{"compound": "Pb2ZrTiO6", "space_group": "Amm2", "method": "SevenNet-0 (machine-learned potential)", "lowest optical-branch frequency at the BZ center (negative for an imaginary mode) [1/cm]": 42.77}
{"compound": "hcp Y", "space_group": "P6₃/mmc, No. 194", "measured": "resistivity = 59.6 μΩ cm (polycrystal, 295 K, handbook value)", "method": "GGA-PBEsol", "room-temperature resistivity [μΩ-cm]": 51.2}
{"compound": "LaZnSbO", "space_group": "P4/nmm", "method": "r2SCAN meta-GGA", "net magnetic moment μ [Bohr magnetons per atom]": 0.00}
{"compound": "ZrTc₃Ga₂", "space_group": "P-3m1, No. 164", "method": "r2SCAN meta-GGA", "V/N [A^3/atom]": 15.3}
{"compound": "body-centered cubic K", "system": "+1% [110] uniaxial strain", "measured": "unstrained K (Im-3m): volume = 72.23 Å³/atom (78 K, diffraction)", "method": "PBE+D4", "V/N [A^3/atom]": 70.3}
{"compound": "KZnSb", "space_group": "P-6m2, No. 187", "measured": "KZnSb (P63/mmc): volume = 31.24 Å³/atom (diffraction)", "method": "r2SCAN+rVV10", "V/N [A^3/atom]": 30.8}
{"compound": "CuIn3P2S2", "space_group": "P-4m2", "method": "r2SCAN, at 300 K with vibrations", "mean atomic volume at T = 300 K (r²SCAN, lattice vibrations included) [A^3/atom]": 23.66}
{"compound": "SrMg₂Bi₂", "space_group": "P-3m1, No. 164", "method": "PET-MAD-S 1.6 (machine-learned potential)", "isotropic average of the lattice thermal conductivity tensor at 300 K [W m⁻¹ K⁻¹]": 4.168, "κL (⊥ c, 300 K) [W m⁻¹ K⁻¹]": 4.203, "c-axis phonon thermal conductivity κph at T = 300 K [W m⁻¹ K⁻¹]": 4.100, "directionally averaged lattice thermal conductivity at 300 K without isotope scattering [W m⁻¹ K⁻¹]": 4.200}
{"compound": "fcc Cu", "system": "under 16 GPa", "measured": "Cu (Fm-3m) at ambient pressure: volume = 11.81 Å³/atom (diffraction)", "method": "MACE-MPA-0 (machine-learned potential)", "V/N [A^3/atom]": 10.9}
{"compound": "In", "space_group": "Cmce, No. 64", "method": "DFT-LDA", "density of electronic states g(E) within roughly 0.4 eV on either side of the Fermi level [states/eV per atom]": 0.301}
{"compound": "α-TeI", "space_group": "P-1", "method": "r2SCAN+rVV10, averaged at 300 K", "direction-averaged hole mass [mₑ]": 1.85}
{"compound": "tetragonal BiOBr", "space_group": "P4/nmm", "system": "sheet, 1 layer", "method": "rVV10", "energy of cleavage [J m-2]": 0.37}
{"compound": "GeSiN₂O", "space_group": "P2₁, No. 4", "system": "+1.5% biaxial strain parallel to (010)", "method": "GGA-PBEsol", "strain-induced change in total energy [meV atom⁻¹]": 4.039, "direction-averaged in-plane stress σip (positive for tension) [GPa]": 3.728}
{"compound": "SrGaGeH", "space_group": "P3m1", "method": "PET-OMAD-S (machine-learned potential)", "remark": "without LO-TO splitting", "highest Γ-point phonon frequency [1/cm]": 1121}
{"compound": "Tl3MoH5TeO9", "space_group": "P1", "method": "r2SCAN+rVV10", "formation energy [eV atom⁻¹]": -1.26}
{"compound": "TiSi₂", "system": "slab model of the (100) surface, approx. thickness 7 Å, Hf instead of the outermost Ti", "method": "GGA-PBEsol", "E_vac − EF [eV]": 3.74}
{"compound": "rocksalt MgS", "method": "GGA-PBEsol", "calculated minimum direct band gap [eV]": 3.690}
{"compound": "IrSn₂", "space_group": "I4/mmm, No. 139", "method": "r2SCAN meta-GGA", "ρ [g/cc]": 10.95, "atomization energy per atom [eV atom⁻¹]": 4.69, "DOS at EF [per eV per atom]": 0.435}
{"compound": "Cs₃NiO₂(O₂)₂", "space_group": "P-1, No. 2", "method": "r2SCAN+U", "ρ [g/cc]": 4.06, "energy relative to the most stable decomposition products [meV atom⁻¹]": 16}
{"compound": "BaMg₂P₂", "space_group": "P-3m1, No. 164", "method": "GGA-PBEsol", "remark": "without LO-TO splitting", "highest Γ-point phonon frequency [1/cm]": 302}
{"compound": "K₂W₃O₁₀", "space_group": "I4/mmm, No. 139", "method": "r2SCAN meta-GGA", "ρ [g/cc]": 6.87, "energy relative to the most stable decomposition products [meV atom⁻¹]": 98, "atomization energy per atom [eV atom⁻¹]": 5.88}
{"compound": "ScAu₂Al", "space_group": "Fm-3m, No. 225", "method": "PET-OMAD-S (machine-learned potential)", "V/N [A^3/atom]": 17.2}
{"compound": "Sc₃GaN₄", "space_group": "I4/mmm, No. 139", "method": "PET-OMAD-S (machine-learned potential)", "remark": "without LO-TO splitting", "highest Γ-point phonon frequency [1/cm]": 576}
{"compound": "CrAsO4", "space_group": "Imma", "method": "r2SCAN+U", "V/N [A^3/atom]": 12.8}